Calculated properties

With r2SCAN meta-GGA, we obtain for Ba$_{2}$CaSn$_{6}$ (space group P-3m1, No. 164) an E$_{form}$ of -0.54 eV per atom. Calculations on NaGdS$_{2}$ (space group R-3m, No. 166) with r2SCAN meta-GGA yield a mean atomic spin moment of gadolinium including its induced spin density of 7 μ_B. With r²SCAN with spin–orbit coupling, we obtain for electron transport in BaAl$_{2}$Si$_{2}$ (space group Cmcm, No. 63) (remark: The undoped crystal's own electrons and holes change the coefficient by 10 μV/K or more up to 10²¹ per cm³ at 300 K, up to 10²¹ at 600 K and up to 10²¹ at 900 K, and the second set's often at heavier doping and lower temperature too. Those values hang on the overlap, and on giving electrons and holes the same relaxation time. r2SCAN can close a real gap) a thermopower at room temperature for a doping level of 1e+19 cm⁻³ of -6 μV K⁻¹, a thermopower at room temperature for a doping level of 1e+20 cm⁻³ of -6 μV K⁻¹ and a thermopower at room temperature for a doping level of 1e+21 cm⁻³ of -3 μV K⁻¹. With r²SCANh, we obtain for PbBe15Te8S8 (space group C2) a theoretical bandgap of 1.99 eV. Calculations on Nb$_{2}$GaC (0001) grown on orthorhombic SrZrO$_{3}$ (001) with r²SCAN+rVV10 yield a shortest nearest-neighbor distance across the interface of 2.01 Å and an interface dipole potential step ΔV of 2.26 eV. Calculations on MnAuZn (space group P-62m, No. 189) with r2SCAN meta-GGA yield a theoretical bandgap of 0.00 eV. With PET-OMAD-S (machine-learned potential), we obtain for D022 NbPd3 (space group I4/mmm) (-1.5% biaxial strain in the (110) plane) an atomic volume of 14.7 Å^3/atom. In experiments on unstrained NbPd3 (I4/mmm), the volume is 14.90 Å³/atom (diffraction). With r²SCAN+rVV10, we obtain for YB$_{12}$ (111) grown on Ta$_{2}$N (0001) a shortest nearest-neighbor distance across the interface of 2.38 Å. With r2SCAN meta-GGA, we obtain for Sr$_{5}$Zn$_{2}$Ga (space group I4/mcm, No. 140) a closest Zn–Zn contact distance of 2.41 Å, a Sr–Zn nearest-neighbor distance of 3.34 Å and a Sr–Ga nearest-neighbor distance of 3.45 Å. Calculations on Rb$_{2}$HgPaCl$_{6}$ (space group R3, No. 146) with r²SCAN+rVV10 yield a normalized first moment of the occupied Pa 5f projected density of states about the VBM of -1.64 eV, a Cl 3p orbital occupancy per atom of 5.4 and a normalized first moment of the occupied Cl 3p projected density of states about the VBM of -4.05 eV. Calculations on ZnScSe$_{2}$ (space group P4/mmm, No. 123) with DFT (PBEsol) yield a density ρ of 5.676 g/cc, a mean NN distance of 2.671 Å, a length of lattice vector a of 3.777 Å, a length of lattice vector c of 5.503 Å and a mean bond length between the Zn site and its 6 nearest neighbours of 2.698 Å. With r2SCAN meta-GGA, we obtain for Tl3AsO4 (space group P63) (remark: signs depend on the cell's orientation) a piezoelectric coefficient d$_{14}$ of -1.5 pC/N, a piezoelectric coefficient d$_{15}$ of -0.4 pC/N, a piezoelectric coefficient d$_{31}$ of 3.7 pC/N and a piezoelectric coefficient d$_{33}$ of -20.2 pC/N. Calculations on Cs$_{2}$CrS$_{4}$ (space group Pnma, No. 62) with r²SCAN+rVV10 yield a Cs 5p orbital occupancy per atom of 6.0, a normalized first moment of the occupied Cs 5p projected density of states about the VBM of -7.33 eV, a Cr 3d orbital occupancy per atom of 5.0, a normalized first moment of the occupied Cr 3d projected density of states about the VBM of -2.72 eV, a S 3p orbital occupancy per atom of 4.6 and a normalized first moment of the occupied S 3p projected density of states about the VBM of -1.81 eV. With r²SCAN+rVV10, we obtain for the Cd (0001)–single-layer MoTe$_{2}$ interface an unrelaxed W$_{sep}$ of 0.468 J/m2, an out-of-plane spacing between the 2D layer and the electrode of 3.41 Å, a contact work function of 3.89 eV and a vacuum level change (sheet-covered minus bare surface) of 0.166 eV. Calculations on ordered ScZr$_{1.5}$Ti$_{1.5}$P$_{2}$ (space group Pmm2, No. 25) (m/n superlattice, m = 1, n = 1) with LAK yield a density of states within about 0.4 eV of the Fermi energy of 0.667 states/eV per atom. Calculations on KLi$_{3}$PbO$_{4}$ (space group P-1, No. 2) with r²SCAN shifted to the HSE06 gap yield a RI at 589 nm (26° from the c axis) of 1.93, a refractive index at 589 nm in a direction 11° from the b axis of 1.96 and a refractive index n at 34° from [100] (λ = 589 nm) of 2.03.